Computed values

orthorhombic copper metagermanate by r2SCAN+rVV10 -> second-order elastic constant C11 49.7 GPa, second-order elastic constant C12 33.8 GPa, second-order elastic constant C13 43.4 GPa, second-order elastic constant C22 344 GPa, second-order elastic constant C23 41.8 GPa, second-order elastic constant C33 78.8 GPa
HfMnAu6 (C2/m, #12), uniaxially strained by +2.4% along [010] by r2SCAN -> cell volume per atom 18 Å³ per atom
ZnSn(Sb1−xPx)2 (x = 0.25) (I-42d, #122), chemically disordered alloy by HSE06 -> theoretical band gap 0.5 eV
Zr2SnSSe5 (Cm, #8), (001)-plane biaxial strain: +1.6% by PET-MAD-S 1.6+D3(BJ) (machine-learned potential) -> cell volume per atom 26 Å³ per atom
BGSe (BaGa4Se7) (Pc, #7) by r2SCAN -> cell volume per atom 27 Å³ per atom; vs expt.: volume = 26.01 Å³/atom (93 K, diffraction)
CaLaBiO (P4/nmm) by r2SCAN+rVV10 -> ratio of absorption cross-section to particle volume for a small sphere suspended in water at wavelengths of 400 to 700 nm 5.6 μm²/μm³, ratio of absorption cross-section to particle volume for a small sphere suspended in water at wavelengths of 700 to 1350 nm 2.0 μm²/μm³
ScTaGe4(1 0 0) slab (Amm2, #38) by r2SCAN (remark: on (100), with the saddle 0.20 eV below the gas) -> H2 dissociation barrier starting from the gas-phase molecule at the r2SCAN level 0 eV
Fe10GaB3 (Fm-3m, #225) by r2SCAN -> theoretical band gap 0.0 eV
Zr2RuGe2 (P4/mbm, #127) by HSE12 -> density of electronic states g(E) within roughly 0.2 eV on either side of the Fermi level 0.207 states/eV per atom
CaIrIn3Ga (Pmma, #51) by r2SCAN -> reflectivity (450 nm) 59 %, reflectivity (550 nm) 60 %, reflectivity (633 nm) 60 %, reflectivity (650 nm) 60 %
CrFe3Al2 (Cmmm, #65) by r2SCAN -> second-order elastic constant C11 247 GPa, second-order elastic constant C12 36.6 GPa, second-order elastic constant C13 121 GPa, second-order elastic constant C22 256 GPa, second-order elastic constant C23 109 GPa, second-order elastic constant C33 217 GPa
SrZnIn2 (Cmcm) by r2SCAN -> ε_2 at 0.5 eV excluding the intraband (Drude) term 37, ε_2 at 0.75 eV excluding the intraband (Drude) term 30, ε_2 at 1 eV excluding the intraband (Drude) term 25, ε_2 at 1.25 eV excluding the intraband (Drude) term 26, ε_2 at 1.5 eV excluding the intraband (Drude) term 29, ε_2 at 2 eV excluding the intraband (Drude) term 30
Zn4P6N12S (I-43m, #217) by r2SCAN -> rms vibrational amplitude of zinc along a single axis at T = 298 K 0.073 Å, rms vibrational amplitude of phosphorus along a single axis at T = 298 K 0.052 Å, rms vibrational amplitude of nitrogen along a single axis at T = 298 K 0.066 Å, rms vibrational amplitude of sulfur along a single axis at T = 298 K 0.074 Å
Hf3TaSn2B6 (P3m1, #156) by r2SCAN -> weighted surface energy of the Wulff shape 1.13 J m-2, Wulff area fraction of the main facet family 61 %, Wulff shape flatness 3.06, Wulff shape elongation 1, Wulff crystal sphericity 0.74, formation energy of a 5 nm nanoparticle -0.597 eV/atom
Pr2TiO5 (Pnma), at 600 K by r2SCAN -> median heat-carrier speed in the least thermally conductive direction 2.4 km s⁻¹, median τ_ph (heat carriers, lowest-κ direction) 8.8 ps
Li2ThI6 (P-31c) by HSE06 -> theoretical band gap 3.8 eV